First-principles data

formula; space group; case; functional; calculated band gap [eV]; experiment
YIn2AsSe3; P3m1; -; HSE06+D3; 1.3; -
KCu3NiO6; R-3m; -; r2SCAN; 0.0; -
Cd2V2O7; C2/m; -; HSE06; 3.9; -
α-cristobalite SiO2; P41212; at 1.5 GPa; HSE06@PBE; 7.6; SiO2 (amorphous, fused silica) at ambient pressure: band gap = 9.0 eV (298 K)
SrCd2P2; P-3m1; -; TASK; 1.8; band gap = 1.29 eV (a direct gap, at 298 K, by photoluminescence, on a powder)
AlAs; -; -; GW (G0W0@PBE); 2.0; band gap = 2.16 eV (approximate)
H4BN; Amm2; -; HSE06; 6.4; -
AlBAs2; I212121; -3% uniaxial deformation along [001]; LAK; 1.2; -
NaBaLuF6; I-4; -; HSE06; 8.8; -
scheelite-type RbTcO4; I41/a; -; HSE06; 4.9; -
ThTe2I2; C2/m; -; HSE06; 1.5; -
full-Heusler LiPd2Ge; -; -; AM05; 0.0; band gap = 0 eV (a metal, no gap)
RuGe2; I4/mmm; -; PBE; 0.0; -
ZnCl2; R-3m; -; HSE06; 5.8; -
Ga2NAs; Pmc21; -; RPBE; 0.0; -
AlCu3; Pmmm; -; r2SCAN; 0.0; -
CsCl-type NaCl; -; -; HSE06; 5.4; NaCl (rock-salt, Fm-3m): band gap = 8.5 eV (approximate)
CdCl2-type CdBr2; -; +4.5% uniaxial deformation along [11-20]; PBE+D3(BJ); 2.6; unstrained CdBr2 (R-3m): band gap = 4.5 eV
Na3As; P63/mmc; -; HSE06@PBE; 0.8; -
MoSeS; P-3m1; -; HSE06; 1.3; MoSeS (P3m1): optical gap = 1.68 eV (film, 1 layer, photoluminescence)
BiSCl; Pnma; -; HSE06; 2.7; band gap = 1.89 eV (experimental value quoted from Springer Materials)
AlN; -; (0001) plane strained biaxially by +2%; PBE+D3(BJ); 3.8; unstrained AlN (wurtzite, P63mc): band gap = 6.2 eV (298 K)
CaAl2Si2; P-3m1; -; r2SCAN; 0.0; band gap = 0 eV (CaAl2Si2 type, a metal, no gap)
TiNb2Ru3; P4/mmm; -; WC+SOC; 0.0; -
LaAsTe; P21/m; -; HSE06; 0.3; -
K3GaV2O8; P-3m1; -; HSE06; 5.0; -
YCd2InS4; P-3m1; -; HSE06; 1.8; -
YTiNbO6; P21/m; -; HSE06; 4.5; -
K2PtC2; P-3m1; -; GW (G0W0@LDA); 1.4; -
Li3LaSb2; P-3m1; start: HSE06; GW (G0W0@HSE06); 0.6; -
spinel Sn3N4; Fd-3m; -; HSE06@PBE; 1.6; band gap = 1.6 eV (powder, soft X-ray absorption and emission spectroscopy)
PbSiC2; P3m1; lattice fixed to that of SnSiC2; HSE06@PBE; 1.7; -